First-principles data

| Crystal | Space group | System | Method | Remark | Result | measured |
|---|---|---|---|---|---|---|
| Sc3WO7 | C2221 | (011) surface, ending in 3 O over 2 O | r2SCAN+U | - | mean specific surface energy 0.76 J/m^2; isotropic part of the mean tensile surface stress 3.3 N/m | - |
| Co$_2$NiSi$_6$ | P$\bar{3}$m1 | - | r²SCAN | - | calculated VBM–CBM gap 0.00 eV | - |
| Sc$_5$Pt$_4$Si$_6$ | Immm | - | r²SCAN | - | resistivity–mean free path product along the worst axis 76.6 ×10⁻¹⁶ Ω m² | - |
| SrBiCuS$_3$ | P2$_1$/m | - | r²SCAN | - | minimum copper–sulfur bond distance d$_{min}$ 2.37 Å; minimum bismuth–sulfur bond distance d$_{min}$ 2.79 Å; minimum strontium–sulfur bond distance d$_{min}$ 3.04 Å | - |
| RbBrF | I4/mmm | - | HSE06 | - | E$_{form}$ -1.87 eV/atom | - |
| La2Ir4GaPb3 | P-4m2 | - | r²SCAN | - | ρ 12.93 g/cm^3; mean nearest-neighbour distance 2.813 Å; unit-cell edge length a 4.468 Å; length of lattice vector c 11.18 Å; mean first-shell distance at the Pb site 2.675 Å | - |
| YMgPd5Si2 | P4/mmm | - | r²SCAN | - | yttrium 4d density of states at the Fermi energy per eV per yttrium atom 0.13; palladium 4d density of states at the Fermi energy per eV per palladium atom 0.090; silicon 3p density of states at the Fermi energy per eV per silicon atom 0.30 | - |
| Cr$_8$P$_5$ | Amm2 | - | r²SCAN | - | elastic stiffness constant C$_{11}$ 168 GPa; elastic stiffness constant C$_{12}$ 51.5 GPa; elastic stiffness constant C$_{13}$ 51.4 GPa; elastic stiffness constant C$_{22}$ 162 GPa; elastic stiffness constant C$_{23}$ 35.8 GPa; elastic stiffness constant C$_{33}$ 172 GPa | - |
| Mg3BN3 | P4/mmm | +1% uniaxial strain along [001] | HSE06 | - | average volume per atom 10.7 Å³/atom | unstrained Mg3BN3 (P63/mmc): volume 12.46 Å³/atom (diffraction) |
| 2H-MoS2 | P63/mmc | Mo on S's site | HSE06 | The perfect crystal gains by a distortion that a defect or a carrier set off in another calculation, so it is probably unstable at 0 K, and these numbers are for the undistorted form | zero-phonon line energy E$_{ZPL}$ for capture of an electron by the defect with charge +1 0.95 eV; Franck-Condon shift d$_{FC}$ for capture of an electron by a center of charge +1 0.10 eV; average phonon energy for electron capture in charge state +1 27 meV; Huang–Rhys factor (lower bound) for electron capture in the +1 charge state 3.9; classical NMP barrier (e⁻ capture, initial charge state +1) 1.74 eV; peak photon energy emitted if electron capture by the +1 charge state is radiative 0.85 eV | - |
| CoAlO$_3$ | R$\bar{3}$ | - | HSE06 | - | calculated VBM–CBM gap 4.49 eV | - |
| calcium copper arsenate hydroxide | P2$_1$2$_1$2$_1$ | 300 K | r²SCAN | - | wavenumber below which modes carry 50% of the heat in a polycrystal with 100 nm grains 67 cm⁻¹; wavenumber below which modes carry 90% of the heat in a polycrystal with 100 nm grains 152 cm⁻¹ | - |
| NaTlCdS$_2$ | C2/m | - | r²SCAN | - | average volume per atom 26.1 Å³/atom | - |
| Sr2CdO2Br2 | C2/m | - | HSE06 | - | calculated VBM–CBM gap 4.46 eV | - |
| Sr$_2$CuZn$_2$ | C2/m | - | r²SCAN | - | minimum copper–zinc bond distance d$_{min}$ 2.52 Å; minimum strontium–zinc bond distance d$_{min}$ 3.17 Å; minimum strontium–copper bond distance d$_{min}$ 3.24 Å | - |
| hocartite (Ag$_2$FeSnS$_4$) | - | - | r²SCAN | - | Pugh's ductility index (B/G) 3.55; speed of sound (longitudinal) 4.23 km s⁻¹; transverse acoustic velocity 1.91 km s⁻¹; average sound velocity 2.16 km s⁻¹; Debye temperature (Θ$_D$) 226 K; κ$_L$,min 0.56 W/m-K | - |